Simulation summary

| formula | space group | experiment | functional | result |
|---|---|---|---|---|
| Te1 V1 | P4/nmm | Te1 V1 (P63/mmc): volume = 20.61 Å³/atom (diffraction) | r2SCAN+rVV10 | volume 25 Å³ per atom |
| Cu1 Pd14 Pt1 | Amm2 | - | r²SCAN | net magnetic moment 0.4 μB per atom |